{"formula": "tetragonal intermetallic Ca₂MgAg₄Al₃", "sg": "No. 115", "xc": "r2SCAN", "bare intraband plasma frequency ħω_p [eV]": 5.74, "smallest principal Drude plasma energy ħω_p [eV]": 5.16, "energy of the lowest plasmon mode [eV]": 9.29, "plasmonic quality factor −ε_1/ε_2 at 633 nm": 1.5, "total solar absorptance of an opaque surface [%]": 22, "VLT (10 nm film) [%]": 41}
{"formula": "tetragonal Mo₅Ge₃ (molybdenum germanide)", "sg": "No. 140", "xc": "r2SCAN", "interband part of Im ε(ω) at a photon energy of 0.5 eV": 92, "interband part of Im ε(ω) at a photon energy of 0.75 eV": 76, "interband part of Im ε(ω) at a photon energy of 1 eV": 66, "interband part of Im ε(ω) at a photon energy of 1.25 eV": 40, "interband part of Im ε(ω) at a photon energy of 1.5 eV": 30, "interband part of Im ε(ω) at a photon energy of 2 eV": 26}
{"formula": "triclinic lanthanum(III) tungstate", "sg": "No. 2", "xc": "r2SCAN0", "computed minimum direct energy gap [eV]": 7.24, "crystal density [g/cc]": 5.39, "E_hull (compound itself excluded from the hull) [meV atom⁻¹]": 50, "lab value": "La2W3O12 (C2/c): density = 6570 kg/m³"}
{"formula": "monoclinic C₁₀H₁₀LiNO₃", "sg": "No. 5", "case": "conduction-band electrons", "xc": "HSE06 with spin–orbit coupling", "S at carrier concentration 1e+18 cm⁻³ and T = 900 K [μV/K]": -767, "S at carrier concentration 1e+19 cm⁻³ and T = 900 K [μV/K]": -568, "S at carrier concentration 1e+20 cm⁻³ and T = 900 K [μV/K]": -369, "S at carrier concentration 1e+21 cm⁻³ and T = 900 K [μV/K]": -162}
{"formula": "rhombohedral BiScF₆ (bismuth scandium fluoride)", "sg": "No. 148", "xc": "r2SCAN", "modulus of elasticity in shear [GPa]": 13.5, "tensile modulus [GPa]": 23.7, "ν": -0.12, "crystal density [g/cc]": 4.33, "bulk modulus [GPa]": 3.1, "universal elastic anisotropy index": 9.9}
{"formula": "monoclinic ordered SnTe₀.₇₅S₀.₂₅", "sg": "No. 13", "xc": "r2SCAN+rVV10", "crystal density [g/cc]": 6.05, "E_hull (compound itself excluded from the hull) [meV atom⁻¹]": 47, "crystal binding energy relative to isolated atoms [eV/atom]": 3.35, "electronic density of states at the Fermi level N(E_F) [per eV per atom]": 0.01}
{"formula": "tetragonal Ca₄InO₅ (calcium indium oxide)", "sg": "No. 87", "xc": "r2SCAN", "interband part of Im ε(ω) at a photon energy of 3 eV": 0.38, "interband part of Im ε(ω) at a photon energy of 5 eV": 1.2}
{"formula": "cubic YMn₇O₁₂ (yttrium manganese oxide)", "sg": "No. 204", "xc": "r2SCAN+U", "magnetic moment [μB/atom]": 1.40}
{"formula": "trigonal Pd₂BiTe₃ (palladium bismuth telluride)", "sg": "No. 164", "xc": "LDA", "computed E_gap [eV]": 0.00}
{"formula": "NbAsSe5", "sg": "P21/m", "xc": "r2SCAN+rVV10", "energy per unit area required to peel a layer from the bulk [meV/Å²]": 25.6, "exfoliation energy per atom [meV atom⁻¹]": 71, "monolayer density of states at the Fermi level [per eV per atom]": 0.39, "monolayer work function [eV]": 4.77, "layer height h from lowest to highest nucleus [Å]": 7.62}
{"formula": "orthorhombic bismuth oxyiodate", "sg": "No. 29", "case": "native O interstitial, in equilibrium with the phases into which the crystal would decompose", "xc": "r2SCAN+rVV10 with HSE06 band edges", "defect formation energy with E_F halfway between the VBM and CBM [eV]": 1.56}
{"formula": "Zn6S2SeTe3", "sg": "P3m1", "xc": "PBEsol", "lowest zone-center optical phonon frequency (negative if imaginary) [cm⁻¹]": 28.45, "direction-averaged lattice contribution to the thermal conductivity at 300 K [W/m-K]": 6.904, "κ_L (⊥ c, 300 K) [W/m-K]": 7.797, "mean κ_lat of the monoisotopic crystal at T = 300 K [W/m-K]": 7.113}
{"formula": "rhombohedral intermetallic Fe₂₅Ir₂", "sg": "No. 160", "case": "far pair", "xc": "r2SCAN", "remark": "doubtful", "net μ_spin per cell [μ_B]": 66.99}
{"formula": "orthorhombic intermetallic Yb₂Cu₂Al", "sg": "No. 71", "xc": "r2SCAN", "interband part of Im ε(ω) at a photon energy of 3 eV": 4.9, "interband part of Im ε(ω) at a photon energy of 5 eV": 5.3}
{"formula": "orthorhombic CaNi₂Si (calcium nickel silicide)", "sg": "No. 59", "xc": "HSE06", "lowest zone-center optical phonon frequency (negative if imaginary) [cm⁻¹]": 100.0}
{"formula": "cubic intermetallic PdPtZn₂", "sg": "No. 225", "xc": "r2SCAN", "number of electrons in occupied 4d states per Pd atom": 9.6, "palladium 4d band centre (filled states only, Fermi level at zero) [eV]": -3.35, "number of electrons in occupied 5d states per Pt atom": 9.4, "platinum 5d band centre (filled states only, Fermi level at zero) [eV]": -3.54, "number of electrons in occupied 3d states per Zn atom": 10, "zinc 3d band centre (filled states only, Fermi level at zero) [eV]": -7.55}
{"formula": "Bi2TeSI2", "sg": "Pm", "xc": "r2SCAN+rVV10 shifted to the HSE06 gap", "n(589 nm) nearly ⊥ ab": 3.44, "refractive index n at 5° from [100] (λ = 589 nm)": 3.79, "index of refraction for b-polarized light (589 nm)": 3.84}
{"formula": "trigonal Cr1 La1 O6 Te1", "sg": "No. 163", "case": "neutral O monovacancy, O-rich", "xc": "r2SCAN+U", "change in total magnetization [μ_B]": 0.0}
{"formula": "SrMg4In15", "sg": "P4/mmm", "xc": "r2SCAN", "compression modulus [GPa]": 44}
{"formula": "tetragonal GdNi₄P₂ (gadolinium nickel phosphide)", "sg": "No. 136", "case": "155Gd Mössbauer parameters", "xc": "r2SCAN", "isomer shift δ at the Gd site referred to a source embedded in SmPd₃ [mm/s]": 0.50, "electric quadrupole interaction parameter eQV_zz for gadolinium [mm/s]": -3.12, "EFG V_zz (Gd) [×10²¹ V/m²]": -7.09, "asymmetry parameter of the electric field gradient at Gd": 0.07}
{"formula": "trigonal B6 Ba1 F2 O24 Si3 Y6", "sg": "No. 156", "case": "valence-band holes", "xc": "HSE06 with spin–orbit coupling", "remark": "The holes are so heavy that they may hop rather than move in bands, which the calculation assumes", "S at carrier concentration 1e+18 cm⁻³ and T = 600 K [μV/K]": 847, "S at carrier concentration 1e+19 cm⁻³ and T = 600 K [μV/K]": 649, "S at carrier concentration 1e+20 cm⁻³ and T = 600 K [μV/K]": 450, "S at carrier concentration 1e+21 cm⁻³ and T = 600 K [μV/K]": 250}
{"formula": "tetragonal ThHf₆ZrO₁₆ (thorium hafnium zirconium oxide)", "sg": "No. 111", "case": "(1 0 1) surface", "xc": "r2SCAN", "γ_surf [J m-2]": 1.27}
{"formula": "Ba2CdTeO6", "sg": "R-3", "case": "+3.6% biaxial strain in the (0001) plane", "xc": "HSE06", "computed E_gap [eV]": 2.59, "lab value": "unstrained Ba2CdTeO6 (I4/m): band gap = 3.3 eV (powder, diffuse reflectance)"}
{"formula": "ScTaSn", "sg": "P4/nmm", "xc": "r2SCAN", "reflectivity (450 nm) [%]": 51, "reflectivity (550 nm) [%]": 49, "reflectivity (633 nm) [%]": 56, "reflectivity (650 nm) [%]": 56}